Calculated properties

InCrTe3 [P21/m] by r2SCAN+rVV10 → net magnetization 0.0 μB per atom
AlCoFeO4 [P4_122] by r2SCAN+U → E_above_hull 11 meV per atom, ρ_calc 4.82 g/cc
carbon diselenide [P4_2/mnm] by G0W0+BSE → binding energy Eb of the lowest-energy direct exciton 1.478 eV, EX (lowest bright state) 2.915 eV, n(589 nm) with excitonic effects 2.124
CdInSbSe [R3m], (11-20) surface, 6.7 Å film by TASK → calculated lowest direct bandgap 1.918 eV
(100) BiLuO3 surface [Pnma], 12.2 Å slab by GAM → surface electron affinity (EA) 3.1 eV
CdS3Zn2 [Cc] by r²SCAN → n(Cd 4d) per atom summed over filled states 10, DOS-weighted average of E − E_VBM over occupied Cd 4d states -7.70 eV, n(Zn 3d) per atom summed over filled states 10, DOS-weighted average of E − E_VBM over occupied Zn 3d states -6.05 eV, n(S 3p) per atom summed over filled states 5.2, DOS-weighted average of E − E_VBM over occupied S 3p states -2.37 eV
Hf2Ta4C3P3 [C2/c] by r²SCAN → N_5d(EF) of Hf in states/(eV·Hf atom) 0.27, N_5d(EF) of Ta in states/(eV·Ta atom) 0.42, N_2p(EF) of C in states/(eV·C atom) 0.055, N_3p(EF) of P in states/(eV·P atom) 0.074
AlGePt5 [P4/mmm] by GGA-PBEsol → N(E) within ~0.2 eV of EF 0.460 states/eV per atom, arithmetic mean of the Voigt and Reuss shear moduli 88.75 GPa, Young's modulus (Voigt–Reuss–Hill average) 235.6 GPa, single-crystal elastic constant C11 319.2 GPa, single-crystal elastic constant C12 199.5 GPa, single-crystal elastic constant C13 175.8 GPa
B3C4Y4 [P-1] by r²SCAN → mean interband ε″ (800–2500 nm) 7.7
Fe8PdRh3 [Immm], double counting: fixed, bands: r2scan, kelvin: 600 by r2SCAN+DMFT at 600 K with a fixed double counting, paramagnetic → Eg (DMFT, paramagnetic) 0.0 eV, largest long-lived local moment along one axis in paramagnetic DMFT 2.60 μ_B, largest instantaneous local magnetic moment along one axis from DMFT 2.80 μ_B
Fm-3m NiSi2 (111)/Fm-3m Co (111) interface by r2SCAN+rVV10 → ideal work of separation 3.43 J/m^2, minimum distance across the interface d_min 2.13 Å, ΔΦ (NiSi2 relative to Co) -0.575 eV
Zn2SiGeP3Sb [P1] by AM05 (remark: doubtful: it includes the strain energy of another functional's geometry) → E_f -0.1 eV/atom
BaO7Sr2Ti2 [I4/mmm] by Meep, on r2SCAN with the gap of HSE06 → metalens zone efficiency at 532 nm 39.9 %
silicon diselenide [I-42d], P_Si center, under the most favorable growth conditions for the defect by r2SCAN+rVV10 with HSE06 band edges (remark: further charges may be stable) → formation energy E_f of the defect with charge +1 for a Fermi level at the top of the valence band -0.79 eV, formation energy E_f of the defect with charge 0 for a Fermi level at the top of the valence band 0.93 eV, formation energy E_f of the defect with charge -1 for a Fermi level at the top of the valence band 2.78 eV, formation energy E_f of the defect with charge -2 for a Fermi level at the top of the valence band 6.09 eV, formation energy E_f of the defect with charge -3 for a Fermi level at the top of the valence band 9.23 eV
FNa2O2Rh [P-3m1] by GGA-PBEsol (remark: without LO-TO splitting) → highest-frequency Γ mode without LO–TO splitting 511 cm^-1
C22H24O16Sm2 [P-1] by r2SCAN+rVV10 → incompressibility 31 GPa
a-InHfZnOx (In:Hf:Zn = 57:25:18) by r2SCAN+rVV10 (remark: a learned potential made the glass) → ⟨Z*⟩ of Hf 4.88 e, ⟨Z*⟩ of In 3.27 e, ⟨Z*⟩ of O -2.26 e, ⟨Z*⟩ of Zn 2.14 e
Fe5RhTa6 [Immm] by r²SCAN → magnetisation μ0M 0.43 T, spin polarization of the density of states at the Fermi level 57 %
AuPd5Sn3 [P6_3/mcm] by r²SCAN → calculated E_gap 0.0 eV
cobalt pyroborate [P-1] by r2SCAN+U shifted to the HSE06 gap → refractive index at 589 nm for light polarized at 33° to a 1.75, principal refractive index at 589 nm (39° from b) 1.81, principal index of refraction at λ = 589 nm with vibration direction 46° from c 1.84
La2AgIn3 [P3m1], at 1.5 GPa by HSE → volume per atom 27 Å³/atom
lithium thiogallate [Pna2_1], with r2SCAN cell and atomic positions by DD-RSH-CAM with spin-orbit coupling → calculated E_gap 5.1 eV [observed: band gap 4.15 eV (orthorhombic Pna21, single crystal, optical absorption)]
ZnInGaO4 [Cmcm], electrons by r2SCAN with spin–orbit coupling → S at carrier concentration 1e+18 cm⁻³ and T = 300 K -300 μV K⁻¹, S at carrier concentration 1e+19 cm⁻³ and T = 300 K -126 μV K⁻¹, S at carrier concentration 1e+20 cm⁻³ and T = 300 K -33 μV K⁻¹
Sr3GeO5 [P4/ncc], Eu on Sr's site, site 4c at 0.25 0.25 -0.01 by r2SCAN with HSE06 band edges → ε(0/+) − Ev 2.59 eV, Ec − ε(0/+) 2.03 eV